Calculated properties

orthorhombic La2SbSe in Imma, #74 by r2SCAN => density of states within about 0.4 eV of the Fermi energy 0.430 states/eV per atom, energy relative to the P4/mmm ordering -6.902 meV per atom
monoclinic ZrCu2Te3 in P21/m, #11 by rev-vdW-DF2 => density of states within about 0.4 eV of the Fermi energy 0.176 states/eV per atom
tetragonal MoZnF6 in I4/mmm, #139 by TASK => density of states within about 0.4 eV of the Fermi energy 0.517 states/eV per atom, degree of spin polarisation around E_F 100 %, maximum site-projected spin moment 1.872 Bohr magnetons
Y4Au3Zn in P4/mmm by PBEsol => density of states within about 0.4 eV of the Fermi energy 0.726 states/eV per atom
orthorhombic Mo3C in Pnma, #62 by r2SCAN+rVV10 => density of states within about 0.4 eV of the Fermi energy 0.537 states/eV per atom
ZrTiSe2S2 in Pm, 1 + 1 superlattice by LDA => density of states within about 0.4 eV of the Fermi energy 0.247 states/eV per atom
orthorhombic In2Ag3Au8 in Cmmm, #65, neutral gold-on-silver antisite (12-fold site), cell size N_atoms = 26 by HSE06 => density of states within about 0.4 eV of the Fermi energy 0.272 states/eV per atom
tetragonal Mn2CrSi in P4/mmm, #123 by PBEsol => density of states within about 0.4 eV of the Fermi energy 0.777 states/eV per atom
Nb3Mn5Co3Al in P3m1 by optB86b-vdW => density of states within about 0.4 eV of the Fermi energy 1.235 states/eV per atom
tetragonal Mg4SrGe3 in P4/mmm, #123 by SCAN+rVV10 => density of states within about 0.4 eV of the Fermi energy 0.150 states/eV per atom
Zr4NiGe in I422, As substituting for Ge, 1 in 4 by HSEsol => density of states within about 0.4 eV of the Fermi energy 0.810 states/eV per atom
L10 FeNi in P4/mmm by PBEsol => density of states within about 0.4 eV of the Fermi energy 0.835 states/eV per atom, degree of spin polarisation around E_F -23.79 %, maximum site-projected spin moment 2.531 Bohr magnetons, magneto-crystalline anisotropy energy per atom (positive values indicate an easy axis) 0.040 meV per atom, K_u 0.589 MJ/m³, m_L (most magnetic element) 0.052 Bohr magnetons [observed: FeNi (L1_0, P4/mmm): magnetic anisotropy constant = 1.3 MJ/m³ (uniaxial Ku, partially ordered, order parameter 0.4); FeNi (alloy, Fm-3m): ordered moment = 2.6 μB (for Fe, neutron diffuse scattering)]